Computed values

BaHf(BO3)2 [R-3c, No. 167], hafnium on the barium site | r²SCAN with HSE06 band edges | FWHM at 300 K of the luminescence from hole capture by a centre of charge +1 0.76 eV
SrRu2O6 [P-31m] | DFT (r2SCAN) | MFA critical temperature T_c 820 K | θ_CW -894 K | width of the magnon spectrum 170 meV | lowest magnon propagation speed 7.2 km s⁻¹
CaNiCuP2 [I-4m2, No. 119] | DFT (r2SCAN) | abs(C_Q) for Ni 4.04 MHz | highest-frequency Ni NQR line 2.02 MHz | electric field gradient V_zz at Cu 0.31 ×10²¹ V/m² | quadrupole asymmetry parameter for copper 0.00 | abs(C_Q) for Cu 1.67 MHz | highest-frequency Cu NQR line 0.833 MHz
Sr2LaNbN4 [Pmn21, No. 31] | DFT (r2SCAN) (remark: signs depend on the cell's orientation) | piezoelectric matrix element e15 (stress-charge form) 0.32 C m⁻² | piezoelectric matrix element e24 (stress-charge form) 0.17 C m⁻² | piezoelectric matrix element e31 (stress-charge form) 0.42 C m⁻² | piezoelectric matrix element e32 (stress-charge form) 0.60 C m⁻² | piezoelectric matrix element e33 (stress-charge form) -1.75 C m⁻²
Cs2TlPO4 [Imm2, No. 44] | AM05 (remark: doubtful) | electron band mass 0.90 m_0
BeGeN2 (110) surface [I-42d, No. 122], top layer BeGeN2, then BeGeN2 | DFT (r2SCAN) | filled surface-state level above E_v 0.37 eV | energy of the lowest unoccupied surface state below the CBM 0.94 eV | mean of the two principal surface stresses (tension positive) -0.4 N/m
MgLa9Sn2 [P4/mmm, No. 123], neutral interstitial lanthanum, 24-atom cell, μ_i = μ_i(pure element) | vdW-DF-C09 (remark: doubtful: it includes the strain energy of another functional's geometry) | E_form 1.7 eV
IrSi on Si(001), with segregated B | DFT (r2SCAN) | interface energy E_int 1.25 J/m²
La3Co4Al2 [C2/m, No. 12] | DFT (r2SCAN) | Curie point 494 K | MFA critical temperature T_c 1150 K | θ_CW 1140 K | width of the magnon spectrum 824 meV
Ba2OTe [P4/nmm] | DFT (r2SCAN) | calculated minimum vertical gap between the valence and conduction bands 1.00 eV; vs measured: band gap = 2.93 eV (single crystal, optical absorption edge)
C4H10N2O10Zn [C2/c, No. 15] | r²SCAN+rVV10 shifted to the HSE06 gap | direct absorption edge (α = 1 μm⁻¹) 5.70 eV | calculated optical absorption onset relative to E_g 0.24 eV | direct absorption edge (α = 10 μm⁻¹) 6.17 eV | direct contribution to the absorption coefficient at 589 nm 0.00 per μm | photovoltaic efficiency limit of a 0.5 μm film from direct optical transitions 0.0 %
ordered RbNa0.5Li0.5Te [Ibam, No. 72] | r²SCAN+rVV10 | E_hull 8 meV per atom | cohesive energy 2.79 eV/atom | density ρ 3.69 g/cm3 | DFT+SOC formation energy -1.216 eV/atom
K2YInCl6 [R3, No. 146] | r²SCAN+rVV10 shifted to the HSE06 gap | ordinary refractive index at 589 nm 1.78 | refractive index n in the crystallographic c direction at λ = 589 nm 1.77
NiTe [R-3m], +1% uniaxial strain along [1-100] | r²SCAN+D3(BJ) | minimum optical phonon frequency ω_min at the Γ point (imaginary modes negative) 80.47 1/cm
Hf2TiPd2Ni2Bi4 [Pm, No. 6], at a pressure of 8 GPa | DFT (r2SCAN) | density ρ 12.31 g/cm3 | avg. NN distance r_NN 2.646 Å | average distance from the Bi site to its first coordination shell 2.882 Å
Cs3Mg2CdCl9 [P-3m1, No. 164] | r²SCAN+rVV10 | nearest-neighbour Mg–Cl distance 2.51 Å | nearest-neighbour Cd–Cl distance 2.62 Å | nearest-neighbour Cs–Cl distance 3.59 Å
C26H20N6 [P-1, No. 2] | hybrid DFT (HSE06) | calculated minimum vertical gap between the valence and conduction bands 1.74 eV | calculated energy gap including spin-orbit interaction 1.71 eV
Ag3Au4Ga [I4/mmm] | DFT (r2SCAN) | Ga 4p orbital occupancy per atom 2.4 | barycentre of the filled part of the Ga 4p band referenced to the Fermi energy -4.18 eV
CaLaRh2Al [Imm2, No. 44] | DFT (r2SCAN) | nearest-neighbour Rh–Al distance 2.50 Å | nearest-neighbour La–Rh distance 3.01 Å | nearest-neighbour Ca–Rh distance 3.05 Å
Rb3GdBr6 [C2, No. 5] | r²SCAN+rVV10 | effective density of states for holes at T = 300 K 7.9e+20 per cm³ | splitting between the top valence band and the next same-spin band 0.00 eV | ΔE to VB top of opposite spin 0.00 eV
GeSnS3Se [Pm] | rev-vdW-DF2 | calculated energy band gap 0.4 eV
LiTi3N4 [Cmmm] | DFT (r2SCAN) | formation enthalpy -1.7 eV/atom
Sc2NiAl [P4/mmm] | DFT (r2SCAN) | D(E_F) 0.55 per eV per atom
CsBeTiTe3 [P21/m, No. 11] | r²SCAN+rVV10 | m(Ti) 0.91 Bohr magnetons